r2SCAN meta-GGA predicts that Ag2ZnSiO4 (I-4) has an electron Frohlich coupling of 1.68, an electron polaron binding of 70 meV, an electron polaron mass of 0.45 m_e, a hole Frohlich coupling of 5.03, a hole polaron binding of 219 meV and a mean longitudinal polar phonon of 41 meV.

r2SCAN+U predicts that MnV$_2$O$_6$ (#15) (at 600 K) has a frequency below which heat is carried (50%) of 90 cm-1 and a frequency below which heat is carried (90%) of 754 cm-1.

HSE06 hybrid DFT gives K2AgBi (Cmcm) a computed band gap of 1.37 eV.

PET-MAD-S 1.6+D3(BJ) (machine-learned potential) gives Sr$_2$SnH$_8$ (#12) a lowest optical phonon at the zone centre (negative if imaginary) of 90.04 cm⁻¹.

r2SCAN meta-GGA predicts that Sr$_3$Pd$_{20}$P$_6$ (#225) has an electrons per atom (filled shells, Pd 4d) of 9.3, a band centre from the Fermi level (filled shells, Pd 4d) of -3.22 eV, an electrons per atom (filled shells, P 3p) of 3.6 and a band centre from the Fermi level (filled shells, P 3p) of -5.34 eV.

optB88-vdW gives 1T-ZrS$_2$ (#164) (remark: without LO-TO splitting) a highest zone-center phonon frequency of 316 cm⁻¹. In experiments on it, the highest zone-centre phonon is 334 cm⁻¹ (1T trigonal, 300 K, micro-Raman spectroscopy).

HISS+SOC predicts that blue gold (AuIn$_2$) (+3% biaxial strain in the (110) plane, other dimensions held) (remark: doubtful) has an energy relative to the unstrained cell of 16.73 meV/atom.

r2SCAN+D3(BJ) gives CO$_{14}$ (#166) a mean electron effective mass of 1.72 electron masses.